DFT-r2SCAN predicts that AgCuZnSiSe4 (space group #82) has an average volume per atom of 23 Å^3/atom. DFT-r2SCAN predicts that Nb3Rh4In (space group Pmma) has a mean Bader effective charge Q_B of Nb of 1.14 e, a mean Bader effective charge Q_B of Rh of -0.95 e and a mean Bader effective charge Q_B of In of 0.38 e. r²SCAN+U shifted to the HSE06 gap gives ZnVSi2O6 (space group #15) a RI (long-wavelength limit) of 1.74, an ε_∞ of 3.01, a refractive index n (λ = 589 nm) of 1.76, an optical anisotropy Δn in the long-wavelength limit of 0.055, a birefringence at 589 nm of 0.062 and an energy at which direct absorption first reaches 1 per micrometre of 4.17 eV. SCAN gives Ru3Sn7 (space group #229) an average volume per atom of 20 Å^3/atom. Experiment gives it a volume of 20.46 Å³/atom (293 K, diffraction).